(001) Ta$_{2}$N$_{3}$F surface [C2/m] / r²SCAN / surface ionization energy: 6.84 eV
(100) MgMnSe$_{2}$ surface [P-4m2], outermost layer MgSe, subsurface MnSe, from the bulk band edges / r2SCAN+rVV10 / surface ionization energy: 6.14 eV
(011) ThSe$_{2}$ surface [Pnma], outermost layer Se, subsurface Se and Th, from the bulk band edges / r2SCAN+rVV10 / surface ionization energy: 5.54 eV
TiO(SO$_{4}$) [Pnma], (100) facet, outermost layer O, subsurface S, from the bulk band edges / HSE / surface ionization energy: 9.75 eV
(101) Y$_{2}$Bi$_{2}$O$_{7}$ surface [P2$_{1}$], outermost layer 3 O, subsurface Bi, BiO$_{2}$, BiO, YO$_{2}$, BiO, Y, YO$_{2}$ and YO$_{3}$, from the bulk band edges / r²SCAN / surface ionization energy: 5.87 eV
Ba4Cu2O7 [P21/c], (100) surface, ending in Ba2O2 over Cu2O3, from the bulk band edges / HSE / surface ionization energy: 3.71 eV
zinc-blende InP [F-43m], (110) surface / r²SCAN / surface ionization energy: 5.39 eV; vs observed: surface ionisation energy = 5.69 eV ((110) face, photoelectric threshold)
soda niter (NaNO$_{3}$), (0001) facet, outermost layer a half layer of Na, subsurface NO$_{3}$, from the bulk band edges / HSE / surface ionization energy: 7.20 eV
(012) Sb$_{2}$S$_{6}$O$_{21}$ surface [P-1], outermost layer O (out of SbSO), subsurface SO (out of SO$_{4}$), 2 O, Sb (out of SbO), a half layer of O, O (out of SbO), SO, S, 3 O (out of SO$_{4}$), O, 3 O, O, S$_{2}$O$_{6}$, SbS (out of SbSO) and SbSO, from the bulk band edges / HSE / surface ionization energy: 9.39 eV
(100) Ba$_{3}$SbN surface [Pnma] / r²SCAN / surface ionization energy: 1.48 eV
(11-20) AuScO$_{2}$ surface [R-3m], outermost layer AuScO$_{2}$, subsurface AuScO$_{2}$, from the bulk band edges / r²SCAN / surface ionization energy: 4.43 eV
(010) MgCdSe$_{2}$ surface [Cm], 4.3 Å film / HISS+SOC / surface ionization energy: 6.97 eV
cooperite (PtS), (101) facet / r²SCAN / surface ionization energy: 5.67 eV
LiTa3O8 [P21/c], (10-1) surface, ending in O over 2 O and O, from the bulk band edges / r²SCAN / surface ionization energy: 9.19 eV
(110) AgZn$_{2}$InS$_{4}$ surface [I-42m], outermost layer AgInS$_{2}$, subsurface Zn$_{2}$S$_{2}$, from the bulk band edges / r²SCAN / surface ionization energy: 5.92 eV
(010) TlPbI$_{3}$ surface [Cmcm], outermost layer a half layer of Tl, subsurface 2 I, from the bulk band edges / HSE / surface ionization energy: 5.80 eV
marcasite-type RuSb2 [Pnnm], (110) surface, ending in Sb over Sb and 2 Ru, from the bulk band edges / HSE / surface ionization energy: 4.87 eV
(001) ScAsS$_{3}$ surface [Pnma], outermost layer S, subsurface As, from the bulk band edges / HSE / surface ionization energy: 6.47 eV
(001) SmMoO$_{4}$F surface [P2$_{1}$/c], outermost layer O, subsurface F (out of OF), O (out of OF) and Mo, from the bulk band edges / r²SCAN (remark: 4f levels left out) / surface ionization energy: 8.89 eV
(011) BOF surface [Pnma] / r²SCAN / surface ionization energy: 9.33 eV
(011) AsTeS$_{3}$ surface [P2$_{1}$/c], outermost layer S, subsurface Te, from the bulk band edges / HSE / surface ionization energy: 5.30 eV
NH4V(NH3)O(PO4) [P21], (100) surface, ending in H over H and H, from the bulk band edges / r2SCAN+U+rVV10 / surface ionization energy: 4.56 eV
Sr2CrN3 [P-1], (110) surface, ending in Sr over 2 N, from the bulk band edges / HSE (remark: The ionisation energy lies outside the usual range, so it may be wrong) / surface ionization energy: 1.84 eV
(100) matlockite-type BaClF surface, outermost layer BaClF, subsurface BaClF, from the bulk band edges / r²SCAN / surface ionization energy: 6.44 eV